Calculated properties

With MACE-MPA-0 (machine-learned potential), we obtain for Sc2TiZn3 (Cmmm) a minimum optical phonon frequency ω<sub>min</sub> at the Γ point (imaginary modes negative) of 45.47 cm^-1.

With PET-MAD-S 1.6 (machine-learned potential), we obtain for PdGaBr<sub>6</sub> (palladium gallium bromide) (P-1) (remark: doubtful) a minimum optical phonon frequency ω<sub>min</sub> at the Γ point (imaginary modes negative) of 45.06 cm^-1.

Calculations on Ti<sub>3</sub>VC<sub>2</sub>Si<sub>2</sub> (P3m1) with MACE-MPA-0 (machine-learned potential) yield a minimum optical phonon frequency ω<sub>min</sub> at the Γ point (imaginary modes negative) of 111.1 cm^-1.

Calculations on ZrWMo<sub>2</sub> intermetallic (Fm-3m) with MACE-MPA-0 (machine-learned potential) yield a minimum optical phonon frequency ω<sub>min</sub> at the Γ point (imaginary modes negative) of 154.0 cm^-1.

With PET-OMAD-S (machine-learned potential), we obtain for Zn<sub>4</sub>CdS<sub>5</sub> (zinc cadmium sulfide) (I-4m2) a minimum optical phonon frequency ω<sub>min</sub> at the Γ point (imaginary modes negative) of 51.50 cm^-1, an average κ<sub>L</sub> at room temperature of 15.08 W/(m K), a phonon thermal conductivity perpendicular to the c-axis at room temperature of 17.26 W/(m K) and an average lattice thermal conductivity of the isotopically pure crystal at room temperature of 16.12 W/(m K).

Calculations on HgZn3Se2Te2 (P3m1) (+1.5% uniaxial strain along [11-20]) with SevenNet-0+D3(BJ) (machine-learned potential) yield a minimum optical phonon frequency ω<sub>min</sub> at the Γ point (imaginary modes negative) of 21.91 cm^-1.

With PET-MAD-S 1.6 (machine-learned potential), we obtain for B1 TiC (uniaxial strain ∥ [001]: -0.75%) a minimum optical phonon frequency ω<sub>min</sub> at the Γ point (imaginary modes negative) of 464.5 cm^-1.

With DFT (PBEsol), we obtain for In<sub>3</sub>Al<sub>2</sub>N<sub>3</sub>P<sub>2</sub> (R3m) (in the Ga<sub>3</sub>Al<sub>2</sub>N<sub>3</sub>P<sub>2</sub> lattice) a minimum optical phonon frequency ω<sub>min</sub> at the Γ point (imaginary modes negative) of -38.63 cm^-1.

Calculations on YPd (Cmcm) with PET-MAD-S 1.6 (machine-learned potential) yield a minimum optical phonon frequency ω<sub>min</sub> at the Γ point (imaginary modes negative) of 93.69 cm^-1.

With DFT (r2SCAN), we obtain for 2H-AgAlO<sub>2</sub> a minimum optical phonon frequency ω<sub>min</sub> at the Γ point (imaginary modes negative) of 47.63 cm^-1, an average κ<sub>L</sub> at room temperature of 43.40 W/(m K), a phonon thermal conductivity perpendicular to the c-axis at room temperature of 46.63 W/(m K), a c-axis lattice thermal conductivity at room temperature of 36.95 W/(m K) and an average lattice thermal conductivity of the isotopically pure crystal at room temperature of 43.98 W/(m K).

Calculations on Hf<sub>3</sub>Ir<sub>2</sub>PdZnIn<sub>2</sub> (Amm2) with MACE-MPA-0 (machine-learned potential) yield a minimum optical phonon frequency ω<sub>min</sub> at the Γ point (imaginary modes negative) of 66.05 cm^-1.

With DFT (r2SCAN), we obtain for Ag2SnSSe2 (Cmc21) a minimum optical phonon frequency ω<sub>min</sub> at the Γ point (imaginary modes negative) of 23.84 cm^-1, an average κ<sub>L</sub> at room temperature of 0.451 W/(m K) and an average lattice thermal conductivity of the isotopically pure crystal at room temperature of 0.451 W/(m K).

With BEEF-vdW, we obtain for Ca<sub>4</sub>CdAs (calcium cadmium arsenide) (P4/mmm) a minimum optical phonon frequency ω<sub>min</sub> at the Γ point (imaginary modes negative) of 51.88 cm^-1.

Calculations on Te₂SeSO₈ (#8) (+3% biaxial strain in the (010) plane, other dimensions held) with DFT (r2SCAN) yield a minimum optical phonon frequency ω<sub>min</sub> at the Γ point (imaginary modes negative) of -88.27 cm^-1, an average electronic part of the relative permittivity of 4.058 and a mean long-wavelength refractive index of 2.014.

Calculations on C12H12S4 (P21/c) with rVV10 yield a minimum optical phonon frequency ω<sub>min</sub> at the Γ point (imaginary modes negative) of 17.52 cm^-1.

With DFT (PBEsol), we obtain for CdZn<sub>3</sub>S<sub>2</sub>Te<sub>2</sub> (P3m1) a minimum optical phonon frequency ω<sub>min</sub> at the Γ point (imaginary modes negative) of 33.37 cm^-1.

With MEAM (force field), we obtain for L12 MnNi<sub>3</sub> (Pm-3m) (uniaxial strain ∥ [001]: -1%) a minimum optical phonon frequency ω<sub>min</sub> at the Γ point (imaginary modes negative) of 210.4 cm^-1.

Calculations on LaScO3 (P-6m2) with DFT (r2SCAN) yield a minimum optical phonon frequency ω<sub>min</sub> at the Γ point (imaginary modes negative) of 104.5 cm^-1, an average κ<sub>L</sub> at room temperature of 10.31 W/(m K), a phonon thermal conductivity perpendicular to the c-axis at room temperature of 9.187 W/(m K), a c-axis lattice thermal conductivity at room temperature of 12.57 W/(m K) and an average lattice thermal conductivity of the isotopically pure crystal at room temperature of 10.32 W/(m K).

Calculations on Ruddlesden–Popper Sr<sub>4</sub>Ti<sub>3</sub>O<sub>10</sub> (biaxially strained by +1.6% in the (110) plane, cell otherwise fixed) with DFT (PBEsol) yield a minimum optical phonon frequency ω<sub>min</sub> at the Γ point (imaginary modes negative) of -97.21 cm^-1, an average electronic part of the relative permittivity of 5.670 and a mean long-wavelength refractive index of 2.381. As measured, unstrained Sr4Ti3O10 (I4/mmm) has an electronic permittivity of 4.7 (powder, infrared reflectivity fit).

With DFT (r2SCAN), we obtain for B<sub>2</sub>NP (P-4m2) (2 GPa) a minimum optical phonon frequency ω<sub>min</sub> at the Γ point (imaginary modes negative) of 271.0 cm^-1, an average κ<sub>L</sub> at room temperature of 87.68 W/(m K), a phonon thermal conductivity perpendicular to the c-axis at room temperature of 95.94 W/(m K), a c-axis lattice thermal conductivity at room temperature of 71.17 W/(m K) and an average lattice thermal conductivity of the isotopically pure crystal at room temperature of 92.73 W/(m K).

Calculations on Ge<sub>3</sub>BiGaTe<sub>6</sub> (R3m) with rVV10 yield a minimum optical phonon frequency ω<sub>min</sub> at the Γ point (imaginary modes negative) of 11.64 cm^-1.

Calculations on Hg<sub>2</sub>Zn<sub>4</sub>S<sub>5</sub>Se (R3m) with PET-MAD-S 1.6 (machine-learned potential) yield a minimum optical phonon frequency ω<sub>min</sub> at the Γ point (imaginary modes negative) of 20.56 cm^-1.

With EAM (force field), we obtain for Pt4PdNi (Cmmm) a minimum optical phonon frequency ω<sub>min</sub> at the Γ point (imaginary modes negative) of -46.95 cm^-1.

With PET-OMat-S (machine-learned potential), we obtain for ScPdGa<sub>5</sub> intermetallic (P4/mmm) a minimum optical phonon frequency ω<sub>min</sub> at the Γ point (imaginary modes negative) of 83.03 cm^-1.